{"formula": "rhombohedral Sr6ScAl(BO3)6", "sg": "R-3, No. 148", "case": "lithium atom occupying a strontium lattice site (Li_Sr), at the allowed chemical potentials that minimize its formation energy", "xc": "r²SCAN with HSE06 band edges", "remark": "further charges may be stable", "defect formation energy E^f for a mid-gap Fermi level [eV]": -0.01}
{"formula": "SrAu3Ge3", "sg": "P21/m", "xc": "r2SCAN", "free-carrier plasma frequency [eV]": 2.69, "Fermi-surface rms average of vF [×10⁵ m/s]": 4.80, "figure of merit ρ0λ [×10⁻¹⁶ Ω m²]": 34.7, "plasma frequency along the direction where it is lowest [eV]": 2.25, "largest principal plasma frequency [eV]": 3.25, "product of resistivity and electron mean free path along the most favourable axis [×10⁻¹⁶ Ω m²]": 24.6}
{"formula": "monoclinic Ba5LaS6", "sg": "C2/m, No. 12", "case": "(010) surface plane, 2 Ba termination above 2 S", "xc": "r²SCAN+rVV10", "outward displacement of the outermost Ba atoms relative to the slab centre [Å]": -0.11}
{"formula": "monoclinic Ta2O3(TeO3)2", "sg": "P2_1/c, No. 14", "case": "tellurium vacancy (V_Te), crystallographic site 4e at (0.13, 0.64, 0.82), synthesis conditions most favoring the defect", "xc": "r²SCAN with HSE06 band edges", "defect formation energy of the +2 charge state for EF at the valence band edge [eV]": 2.25, "defect formation energy of the +1 charge state for EF at the valence band edge [eV]": 3.16, "defect formation energy of the 0 charge state for EF at the valence band edge [eV]": 4.77, "defect formation energy of the -1 charge state for EF at the valence band edge [eV]": 7.29, "defect formation energy of the -2 charge state for EF at the valence band edge [eV]": 9.42, "defect formation energy of the -4 charge state for EF at the valence band edge [eV]": 13.73}
{"formula": "trigonal Cs2CeCl6", "sg": "P-3m1, No. 164", "case": "temp. 300 K", "xc": "r²SCAN+rVV10", "third-order force as a percentage of the second-order force for classical thermal displacements": 25, "four-phonon scattering as a percentage of all scattering of heat-carrying phonons": 21, "wave-like tunneling share of κL in percent": 24}
{"formula": "tetragonal Ca5Pt2In", "sg": "I4/mcm, No. 140", "xc": "r2SCAN", "Fermi-level density of states [per eV per atom]": 0.29}
{"formula": "cubic LiZnSb", "sg": "F-43m, No. 216", "case": "hole-type charge carriers", "xc": "HSE06 + spin-orbit coupling", "peak τ-scaled power factor σS²/τ at 600 K under the constraint abs(S) ≥ 100 μV K⁻¹ [×10¹⁰ W/(m K² s)]": 14, "peak τ-scaled power factor σS²/τ at 900 K under the constraint abs(S) ≥ 100 μV K⁻¹ [×10¹⁰ W/(m K² s)]": 30}
{"formula": "YTaO4", "sg": "P-4m2", "experimental value": "YTaO4 (P2/c): volume = 12.25 Å³/atom (diffraction)", "xc": "r2SCAN", "average volume per atom [Å³ per atom]": 11.4}
{"formula": "hexagonal La10Bi3Te3", "sg": "P-62m, No. 189", "xc": "r²SCAN+rVV10", "shear modulus G [GPa]": 29.3, "Young's modulus of elasticity [GPa]": 75.0, "Poisson ratio": 0.28, "theoretical density [g/cc]": 7.55, "K [GPa]": 56.8, "universal anisotropy": 0.17}
{"formula": "trigonal Ge2Sb2Se5", "sg": "P-3m1, No. 164", "xc": "r²SCAN+rVV10", "DOS at EF with SOC [per eV per atom]": 0.07}
{"formula": "Cs2CoO3", "sg": "Cmce", "xc": "r²SCAN+U", "shear modulus G [GPa]": 15, "Young's modulus of elasticity [GPa]": 38}
{"formula": "Y3LiAl3Ge2", "sg": "P-62m", "xc": "PBEsol", "formation energy from the elements [eV per atom]": -0.66}
{"formula": "monoclinic BaAs2", "sg": "Pc, No. 7", "xc": "r²SCAN+rVV10 and r²SCAN", "band center of the strongest IR absorption [cm-1]": 115, "IR intensity of the most intense mode [km/mol]": 72.5, "infrared intensity sum [km/mol]": 349, "maximum polar LO phonon wavenumber [cm-1]": 246}
{"formula": "monoclinic AgGa(SO4)2", "sg": "C2/m, No. 12", "case": "electrons in the conduction band", "xc": "r²SCAN + spin-orbit coupling", "thermopower S with 1e+18 carriers/cm³ at 900 K [μV K⁻¹]": -544, "thermopower S with 1e+19 carriers/cm³ at 900 K [μV K⁻¹]": -348, "thermopower S with 1e+20 carriers/cm³ at 900 K [μV K⁻¹]": -164}
{"formula": "F-43m CdS(110)/F-43m ThNiSn(110) junction", "xc": "r²SCAN+rVV10 with HSE06 band edges", "valence band offset Ev(CdS) − Ev(ThNiSn) [eV]": -1.83, "conduction band offset Ec(CdS) − Ec(ThNiSn) [eV]": 0.05}
{"formula": "Hf3TiC2S2", "sg": "P-3m1", "case": "P-3m1 order with 20% unlike pairs", "xc": "PBEsol", "average DOS within approximately ±0.4 eV of the Fermi level [states/eV per atom]": 0.228, "configurational energy (P3m1 ordering taken as zero) [meV per atom]": -0.039}
{"formula": "rhombohedral CrMoF6", "sg": "R-3, No. 148", "xc": "r²SCAN+U", "average volume per atom [Å³ per atom]": 12.9}
{"formula": "tetragonal MgRhIn4", "sg": "I4/mcm, No. 140", "xc": "r2SCAN", "volume-normalized absorption cross section of a small nanosphere in water (400–700 nm) [μm²/μm³]": 13, "volume-normalized absorption cross section of a small nanosphere in water (700–1350 nm) [μm²/μm³]": 5.2}
{"formula": "orthorhombic CsPr(SO4)2", "sg": "Pnna, No. 52", "xc": "r2SCAN", "Pugh's ratio B/G": 1.81, "longitudinal sound velocity [km/s]": 3.60, "shear wave velocity [km/s]": 2.03, "Debye sound velocity vD [km/s]": 2.26, "ΘD [K]": 269, "minimum phonon thermal conductivity [W m-1 K-1]": 0.68}
{"formula": "monoclinic Sn4TeSe3", "sg": "Pm, No. 6", "xc": "r²SCAN+rVV10", "minimum Sn–Se interatomic distance [Å]": 2.74, "minimum Sn–Te interatomic distance [Å]": 2.94}
{"formula": "YAg2SbSe4", "sg": "P2/m", "xc": "r2SCAN", "minimum Ag–Se interatomic distance [Å]": 2.87, "minimum Y–Se interatomic distance [Å]": 2.87, "minimum Sb–Se interatomic distance [Å]": 2.88}
{"formula": "orthorhombic Sc4CuGa3", "sg": "Pmm2, No. 25", "xc": "r2SCAN", "average volume per atom [Å³ per atom]": 19.0}
{"formula": "purple plague (AuAl2)", "sg": "Fm-3m, No. 225", "xc": "PBEsol", "average DOS within approximately ±0.2 eV of the Fermi level [states/eV per atom]": 0.304, "Fermi-surface average of vF [10⁵ m/s]": 10.97}
{"formula": "monoclinic CuInF5", "sg": "C2/c, No. 15", "xc": "r²SCAN+U", "unsigned quadrupole coupling constant (QCC) of In [MHz]": 80.3, "frequency of the uppermost In NQR line [MHz]": 12.8}
{"formula": "Ti3Al5", "sg": "Pmmm", "xc": "r2SCAN", "titanium 3d density of states at the Fermi energy per eV per titanium atom": 1.04, "aluminum 3p density of states at the Fermi energy per eV per aluminum atom": 0.13}
{"formula": "monoclinic Ca3Mo2O7", "sg": "Cc, No. 9", "xc": "r²SCAN+U and HSE06", "effective e33 along the optimum direction [C m⁻²]": 0.45, "maximum longitudinal piezoelectric strain coefficient [pC/N]": 4.5, "maximum shear piezoelectric coefficient d [pC/N]": 5.9, "absolute hydrostatic piezoelectric constant dh [pC/N]": 0.5, "maximum longitudinal piezoelectric voltage coefficient g33* [mV m/N]": 28.9, "highest thickness coupling coefficient k_t² [%]": 0.6}
{"formula": "rhombohedral Mn3Rh3Se8", "sg": "R-3m, No. 166", "xc": "r2SCAN", "magnetic moment [Bohr magnetons per atom]": 0.29}
{"formula": "trigonal Ba3OS2", "sg": "P-3m1, No. 164", "case": "(10-11) surface plane, half a layer of O termination above Ba, from the bulk band edges", "xc": "r²SCAN+rVV10", "E_vac − E_CBM [eV]": 1.90}
{"formula": "Ti2MoRuN4", "sg": "P-6m2", "xc": "PBEsol", "average volume per atom [Å³ per atom]": 9.6}
{"formula": "orthorhombic Hf4Zr3Ti", "sg": "Pmm2, No. 25", "xc": "r2SCAN", "Hf 5d electron count per atom (filled states)": 3.0, "barycentre of the filled part of the Hf 5d band referenced to the Fermi energy [eV]": -1.58, "Zr 4d electron count per atom (filled states)": 3.3, "barycentre of the filled part of the Zr 4d band referenced to the Fermi energy [eV]": -1.53, "Ti 3d electron count per atom (filled states)": 2.9, "barycentre of the filled part of the Ti 3d band referenced to the Fermi energy [eV]": -1.19}
{"formula": "BaRhF6", "sg": "R-3", "xc": "r2SCAN", "average volume per atom [Å³ per atom]": 14.1}
{"formula": "rhombohedral Hf3Zr4TiN8", "sg": "R-3m, No. 166", "xc": "r2SCAN", "average volume per atom [Å³ per atom]": 11.6}